1. CoTi3S6 (P-31c): DFT-HSE06 calculated E_gap 0.0 eV [experiment: Co0.3333TiS2 (alloy): band gap = 0 eV (a metal, no gap)]
2. NiSr2TeO6 (Fm-3m, No. 225): DFT-HSE06 calculated E_gap 3.6 eV [experiment: NiSr2TeO6 (C2/m): band gap = 3.97 eV (powder, diffuse reflectance)]
3. AlGa2Nb (I-4m2, No. 119): DFT-HSE06 calculated E_gap 0.0 eV
4. CrMnAgCl6 (P-31c, No. 163): DFT-HSE06 calculated E_gap 2.8 eV
5. Cd4S2SeTe (I-4, No. 82): DD-RSH-CAM calculated E_gap 2.0 eV
6. Ni37B36 (C2, No. 5): DFT-r2SCAN calculated E_gap 0.0 eV
7. C15H19ClO3 (P-1): DFT-HSE06 calculated E_gap 4.5 eV
8. BaAg2O2 (I41/amd): DFT-HSE06 calculated E_gap 3.1 eV